DFT results

Task: estimate the PBEsol result for neutral O at an interstitial site (O_i) in Cs2Li2HfSe4 (C222, No. 21) (relative to the pure elements, supercell of 36 atoms).
Answer: formation energy E_f -1.57 eV

Task: estimate the r2SCAN+rVV10 result for Hf-Nb-O glass (cation ratio Hf:Nb = 84:16) (remark: a learned potential made the glass; this method failed its lab check; its conductivities tend to be low).
Answer: κ_AF at 100 K 0.414 W/m-K, κ_AF at 150 K 0.574 W/m-K, κ_AF at 200 K 0.698 W/m-K, κ_AF at 250 K 0.790 W/m-K, κ_AF at 400 K 0.942 W/m-K and κ_AF at 500 K 0.989 W/m-K

Task: estimate the r2SCAN+rVV10 result for C16H13Br2ClN2O3 (P2_1, No. 4).
Answer: effective mass of electrons in the [101] direction 3.5 mₑ and electron m* (∥ b) 48 mₑ

Q: What does MACE-MPA-0 (machine-learned potential) give for Fe7Ni2 (P-31m, No. 162)?
A: The second-order elastic constant C44 is 31.26 GPa, the polycrystalline Poisson's ratio ν (Hill average) is 0.394, the polycrystalline longitudinal sound velocity is 4.621 km/s, the S-wave velocity of the polycrystalline material is 1.935 km/s and the θ_D from the mean sound velocity is 287.0 K.

Q: What does r2SCAN give for CaLaAlO4 (Cmcm, No. 63)?
A: The atomic volume is 12.1 Å³/atom.

Q: What does PBE give for Bi4Ge3O12 (I-43d, No. 220)?
A: The formation enthalpy is -1.46 eV per atom.

Q: What does r2SCAN give for CaCu3Ge (Cmcm)?
A: The unscreened free-carrier plasma energy ħω_p is 4.18 eV, the lowest unscreened intraband plasma energy over electric-field directions is 3.93 eV, the lowest bulk plasmon energy is 13.14 eV, the localized surface plasmon resonance quality factor −ε_1/ε_2 at 633 nm is 0.75, the solar-weighted absorptance of an optically thick sample is 32 % and the visible light transmittance of a 10 nm film is 33 %.

Task: estimate the r2SCAN and r2SCAN+rVV10 result for Mg2Sn2AsP3 (C2, No. 5) (remark: signs depend on the cell's orientation).
Answer: electronic contribution to the Pockels coefficient r32 -2.63 pm/V, electronic contribution to the Pockels coefficient r43 -2.73 pm/V, electronic contribution to the Pockels coefficient r12 2.73 pm/V, electronic contribution to the Pockels coefficient r61 2.82 pm/V, electronic contribution to the Pockels coefficient r41 -2.44 pm/V and electronic contribution to the Pockels coefficient r52 -2.23 pm/V

Q: What does r2SCAN give for GdNiAl2 (Cmcm, No. 63)?
A: The rigidity modulus is 53.3 GPa, the elastic modulus (E) is 134 GPa, the Poisson's ratio ν is 0.26, the D_calc is 6.22 g cm⁻³, the bulk modulus under hydrostatic loading is 88.7 GPa and the universal anisotropy index A^U is 0.76.

Q: What does r2SCAN+rVV10 give for C2H7N7O (P2_1/c, No. 14)?
A: The Bader partial charge averaged over C sites is 1.83 e, the Bader partial charge averaged over H sites is 0.50 e, the Bader partial charge averaged over O sites is -1.30 e and the Bader partial charge averaged over N sites is -0.84 e.

Task: estimate the r2SCAN result for Zr2Ir6B (Fm-3m).
Answer: bulk modulus B 292 GPa

Task: estimate the r2SCAN result for a neutral Ir vacancy in Ir3Ge7 (Im-3m) (Ir-rich).
Answer: energy of formation with atoms fixed at their unrelaxed positions 3.87 eV and change in total magnetic moment 0.0 μB

Q: What does HSE06 give for RbScTiBr6 (C2/c, No. 15)?
A: The size of the largest magnetic moment inside any titanium atomic sphere is 1.62 μB.

Task: estimate the r2SCAN result for the (10-14) Th2CN surface (R-3m, No. 166).
Answer: work function 1.69 eV

Task: estimate the HISS result for the (110) RuNbO4 surface (I4_1md, No. 109) (slab thickness = 9.6 Å) (remark: doubtful: it includes the strain energy of another functional's geometry).
Answer: surface energy γ 1.38 J m⁻²

Q: What does r2SCAN+rVV10 give for zircon-type NbBO4?
A: The atomic volume is 8.8 Å³/atom.
When it is measured, the volume is 8.81 Å³/atom (diffraction).

Task: estimate the r2SCAN result for MnH6C2P2O6 (P-1, No. 2).
Answer: atomic volume 9.6 Å³/atom
When it is measured, the volume is 9.61 Å³/atom (298 K, diffraction).

Q: What does r2SCAN with HSE06's shift give for B-Al-Ge-P-O glass (cation ratio B:Al:Ge:P = 60:27:8:5) (remark: a learned potential made the glass)?
A: The calculated optical band gap (Tauc) is 6.157 eV and the refractive index at a wavelength of 633 nm is 1.536.

Task: estimate the DD-RSH-CAM result for a Sr vacancy (VSr) in SrLaInO4 (Pca2_1, No. 29) (remark: further charges may be stable).
Answer: ε(+3/+2) − E_v 1.65 eV, E_c − ε(+3/+2) 3.86 eV, ε(+2/-1) − E_v 1.68 eV, E_c − ε(+2/-1) 3.84 eV, ε(-1/-2) − E_v 2.10 eV and E_c − ε(-1/-2) 3.42 eV

Task: estimate the r2SCAN result for CsPbTlCl6 (P312, No. 149).
Answer: formation enthalpy -1.38 eV per atom

Q: What does r2SCAN give for RbPr(CO3)2 (C2/c, No. 15)?
A: The conduction-band density-of-states effective mass is 1.4 mₑ, the 300 K effective density of conduction-band states N_C is 4e+19 cm⁻³, the E_CB2 − E_CB1 is 0.26 eV, the hole effective mass is 6.1 mₑ, the density-of-states mass m_d* for holes is 8.6 mₑ and the N_v at 300 K is 6.3e+20 cm⁻³.

Task: estimate the PBE0 result for Si on Y's site next to a vacancy of Y in cubic Y2O3 (Ia-3) (remark: the host may rearrange around Si_Y–v_Y(-4); Si_Y–v_Y(-4) may not be converged).
Answer: E_bind ((Si_Y–V_Y)′′′′ formed from Si_Y′ + V_Y′′′, > 0 is attractive) 0.15 eV

Q: What does r2SCAN+U give for Ce2UO6 (P-3m1)?
A: The magnetization M is 0.22 μB/atom.

Task: estimate the r2SCAN result for NiCuAl (P6_3/mmc, No. 194).
Answer: σ_abs/V for a small spherical nanoparticle in water at λ = 400–700 nm 22 μm²/μm³ and σ_abs/V for a small spherical nanoparticle in water at λ = 700–1350 nm 6.6 μm²/μm³

Task: estimate the r2SCAN result for YRh2Ir (R-3m).
Answer: total DOS at the Fermi energy calculated with SOC 0.88 per eV per atom and cohesive energy per atom with spin-orbit coupling (SOC) 5.83 eV per atom

Task: estimate the r2SCAN result for BeWO4 (F-43m, No. 216).
Answer: D_calc 3.58 g cm⁻³, ΔE vs. competing phases 45 meV per atom and cohesive energy 6.34 eV per atom

Task: estimate the r2SCAN with spin–orbit coupling result for MnCo2Ru (P4/mmm).
Answer: spin magnetization μ₀M 0.20 T

Task: estimate the HSE06 result for K2YUTe4 (P2/m, No. 10).
Answer: calculated E_g^dir 1.31 eV

Task: estimate the r2SCAN result for La3Pt (Pnma, No. 62) (remark: metallic, and in good metals electrons carry most of the heat).
Answer: bulk modulus divided by modulus of rigidity 2.69, longitudinal elastic wave velocity (v_l) 2.72 km/s, transverse acoustic velocity 1.36 km/s, average elastic wave velocity v_m 1.52 km/s, Debye temp. 142 K and minimum lattice thermal conductivity 0.30 W/m-K

Task: estimate the r2SCAN+rVV10 result for MgWO4 (11-1) on monoclinic ZrO2 (11-1).
Answer: interface separation energy 1.59 J m⁻², shortest interatomic distance across the interface 1.96 Å and interface dipole (ID) -0.0176 eV

Task: estimate the r2SCAN with hybrid band edges result for amorphous Y0.9Ga0.1O1.5 on monolayer MoS2 (remark: a learned potential made the glass; this method failed its lab check).
Answer: CBO (Y0.9Ga0.1O1.5 minus MoS2) 3.301 eV and VBO (barrier for holes from MoS2 into Y0.9Ga0.1O1.5) 0.289 eV

Q: What does r2SCAN+rVV10 shifted to the HSE06 gap give for Pb2Bi2Se2S3 (P-3m1)?
A: The n(E ⊥ c) at 589 nm is 4.83 and the real part of the refractive index for E ∥ c at 589 nm is 4.36.